Formula  Space group  System  Method  Result  expt.
orthorhombic CrCs2O3  Cmcm, No. 63  -  r²SCAN  formation energy from the elements -1.9 eV per atom  -
Au  -  -2% equibiaxial strain in (001)  EAM (force field)  volume per atom 17 Å³ per atom  unstrained Au (Fm-3m): volume 16.96 Å³/atom (diffraction)